Within rev-vdW-DF2, a 2D sheet of GeSb2Te4 [R3m, no. 160] (2-layer slab) is found to have a cleaving energy of 0.4 J/m2.
Within r²SCAN+rVV10, PbVO3 (lead vanadium oxide) [I41md, no. 109] is found to have a formation energy per atom of -2.1 eV per atom.
LiAs2O3I [P321, no. 150] was studied in HSE, where its theoretical band gap E_g equals 3.3 eV.
Within GGA-PBE, GaAlN2 [P3m1] is found to have a softest optical mode frequency at q = 0 (negative if unstable) of 182.0 1/cm, an average ε_∞ of 5.189, a zero-frequency electronic refractive index (directional average) of 2.278 and an optical anisotropy Δn (n_e − n_o) of 0.037. Experimentally, Al0.5Ga0.5N (alloy, P63mc) has an electronic permittivity of 4.4 (film, in the basal plane, infrared ellipsometry).
Within DD-r²SCANH with spin-orbit coupling, RbNbS3 (rubidium niobium sulfide) [Cmc21, no. 36] is found to have an energy by which the lowest direct gap exceeds the band gap with the DD-r2SCANH functional of 0.00 eV.
Within GGA-PBE, Rb2LiGdCl6 (rubidium lithium gadolinium chloride) [Fm-3m, no. 225] is found to have a mass density of 3.12 g/cm^3, an E_compound − E_competing phases of 10 meV/atom and a crystal binding energy relative to isolated atoms of 3.68 eV per atom.
Within optB86b-vdW, NH3F8 [R3m, no. 160] is found to have a theoretical band gap E_g of 3.9 eV.
wurtzite GaN ((0001) plane strained biaxially by -2.25%) was studied in GGA-PBEsol (remark: without LO-TO splitting), where its highest Γ-point phonon frequency equals 699 1/cm. In the lab, unstrained GaN (P63mc) shows a highest zone-centre phonon of 692 cm⁻¹ (300 K, inelastic x-ray scattering).
Within r²SCAN, with faces that PET-OMat relaxed and DFT didn't, NpOS [P4/nmm, no. 129] (face: (0 0 1)) is found to have a nanoparticle formation energy at a size of 5 nm, from slabs relaxed only with a machine-learned interatomic potential of -2.762 eV per atom.
Within GGA-PBE, Ti7B10C2 [P-6m2] is found to have a bulk modulus K of 250 GPa.
Within HSE, HgCuSeCl [Pbam, no. 55] is found to have a theoretical smallest direct gap of 1.84 eV.
A neutral Sb antisite on the Al site in InAlSb2 (indium aluminum antimonide) [R3m, no. 160] (28-atom cell, μ_i = μ_i(pure element)) was studied in GGA-PBEsol (remark: doubtful), where its defect formation energy equals 1.3 eV.
Within GGA-PBEsol, rutile GeO2 ((001) plane strained biaxially by +1%) is found to have a bulk modulus K of 209 GPa. In experiments on unstrained GeO2 (tetragonal, P42/mnm), the bulk modulus is 259 GPa.
Pb2SeTe [R-3m, no. 166] was studied in GGA-PBEsol (remark: doubtful), where its harmonic mean of the directional hole effective masses equals 0.103 mₑ.
LuOs3B2 (lutetium osmium boride) [Imma, no. 74] (treated as non-magnetic) was studied in GGA-PBE, where its atomic volume equals 13 Å^3/atom. Experiment gives LuOs3B2 (P6/mmm) a volume of 13.16 Å³/atom (diffraction).
rock-salt BaTe (under uniaxial strain of +1.5% in the [001] direction) was studied in PET-MAD-S 1.6 (machine-learned potential), where its strain energy equals 2.025 meV/atom and its stress along the uniaxial loading direction (positive for tension) equals 0.950 GPa.